β-VTeO4 (P21/c) | r²SCANh | theoretical lowest direct bandgap 3.00 eV | calculated density 4.98 g cm⁻³
RaIrSb (P213), wavelength: 633, thickness: 10 | r2SCAN | metric chroma (C*) 8 | total solar absorptance of a smooth, flat surface 53 % | luminous transmittance T_lum at a film thickness of 10 nm 25 % | hyperbolic bandwidth 0.00 eV
CuK₂Br₄ (P4/mmm), cell parameters taken from K₂PdBr₄ | PBEsol | spin polarization near the Fermi level 12.35 %
AgNaF₄ (I4/mcm) | PBE | calculated density 3.97 g cm⁻³ | energy relative to competing phases -128 meV/atom | cohesion energy 3.08 eV/atom; vs experimental value: density = 4.23 g/cm³ (KBrF4 type, powder, X-ray density)
PdNi₃Sc₄Sb₄ (P4̄3m) | PET-OMAD-S (machine-learned potential) | cell volume per atom 19.0 Å³ per atom
WHfO₅ (Pmn2₁), uniaxial strain ∥ [100]: -1.5%, transverse dimensions constant | HSE06@PBE | theoretical electronic band gap 2.49 eV
Mo₂NbW (P2/m) | MACE-MPA-0 (machine-learned potential) | compression modulus 302 GPa
BeNaCl₃ (P1̄) | r²SCAN0 | net spin moment 0.00 μB/atom
NbS₂Cl₂ (C2/m) | r2SCAN | net spin moment 0.00 μB/atom
Ti₂Nd₂O₅Se₂ (C2/m) | r2SCAN | cell volume per atom 19.5 Å³ per atom
Hg₂SrO₂ (C2/m) | G0W0 with spin-orbit coupling | theoretical electronic band gap 2.82 eV
FeAsSe (P2₁2₁2₁) | r2SCAN | max. atomic moment 1.06 μB | saturation magnetization 0.00 T | magnitude of the spin polarization at the Fermi level 0.0 % | magnetic energy difference ΔE = E_other − EFM (lowest-energy other order) -19 meV per magnetic atom
KSiB₆P (R3m) | r²SCAN+rVV10 | E_f -0.09 eV/atom
ZnO (F4̄3m) | PBEsol (remark: without LO-TO splitting) | highest phonon wavenumber at q = 0 (without LO–TO splitting) 386 1/cm; vs experimental value: ZnO (P63mc): highest zone-centre phonon = 552 cm⁻¹ (the silent B1 mode, at 10 K, by inelastic neutron scattering, on a single crystal)
TlICl (I4/mmm) | HSE06 | theoretical electronic band gap 2.44 eV
Al₅CuRuW (P4/mmm) | PBEsol (remark: without LO-TO splitting) | highest phonon wavenumber at q = 0 (without LO–TO splitting) 389 1/cm